HSE06 hybrid DFT gives a tin atom occupying a germanium lattice site (Sn_Ge) in clinopyroxene magnesium metagermanate (C2/c, No. 15) (1 in 8) a calculated largest spacing between adjacent energy levels near the Fermi level of 4.305 eV and a calculated HOMO-LUMO gap of 4.305 eV. Experiment gives undoped MgGeO3 (Pbca) an optical gap of 5.68 eV (polycrystal, 295 K, diffuse reflectance).

r2SCAN+U predicts that ZnMnIn2O6 (R3, No. 146) has a distance to the convex hull of 50 meV/atom and a D_calc of 6.67 g cm⁻³.

r2SCAN meta-GGA gives ordered In0.5Al0.5F2 (C2/c, No. 15) a DOS effective mass m_d* of the conduction band of 3.5 m0, a conduction band effective density of states N_c at 300 K of 1.6e+20 per cm³, a CB1–CB2 separation of 0.12 eV, a hole effective mass of 1.2 m0, a density of states effective mass of holes of 2.6 m0 and a N_v at 300 K of 1e+20 per cm³.

r2SCAN meta-GGA predicts that CaBe2Ge2-type SmNi2As2 has an ε″ (interband, 0.5 eV) of 59, an ε″ (interband, 0.75 eV) of 50, an ε″ (interband, 1 eV) of 34, an ε″ (interband, 1.25 eV) of 21, an ε″ (interband, 1.5 eV) of 16 and an ε″ (interband, 2 eV) of 16.

PET-OMat-S (machine-learned potential) gives B2NP (P-4m2) an atomic volume of 8.6 Å³ per atom.

r2SCAN meta-GGA gives Sr2Co2CP2 (C2/m, No. 12) an incompressibility of 78 GPa.

r2SCAN meta-GGA predicts that a (010) film of Li2PbO3 (about 14 Å thick, with Zr for the outermost Pb) has an ionization energy of 5.73 eV.

r2SCAN meta-GGA predicts that Ca2RuIrO6 (C2/m, No. 12) has an elastic constant C11 of 232 GPa, an elastic constant C12 of 105 GPa, an elastic constant C13 of 130 GPa, an elastic constant C22 of 395 GPa, an elastic constant C23 of 75.0 GPa and an elastic constant C33 of 370 GPa.